Simulation summary

Crystal & Space group & Case & Functional & Volume per atom [A^3/atom] & experiment \\
\hline
w-AlN & - & (0001) plane strained biaxially by +1% & MEAM (force field) & 10.5 & unstrained AlN (P63mc): volume 10.43 Å³/atom (diffraction) \\
hexagonal Li2MgSi & #186 & - & LDA & 16.2 & - \\
rhombohedral LaGaO3 & R-3c & - & r²SCAN & 11.8 & volume 11.91 Å³/atom (diffraction) \\
Zr6CO & P312 & - & r²SCAN & 18.6 & - \\
CrB-type BNb & #63 & uniaxially strained by -0.5% along [010] & PBEsol & 11.2 & unstrained BNb (Cmcm): volume 11.39 Å³/atom (diffraction) \\
monoclinic BiPb3ScTh3 & #8 & - & PBEsol & 31.2 & - \\
cubic AcMnO3 & #221 & - & r²SCAN & 12.4 & - \\
orthorhombic Ag3CuIn3Sn & #25 & - & PET-OMat-S (machine-learned potential) & 21.1 & - \\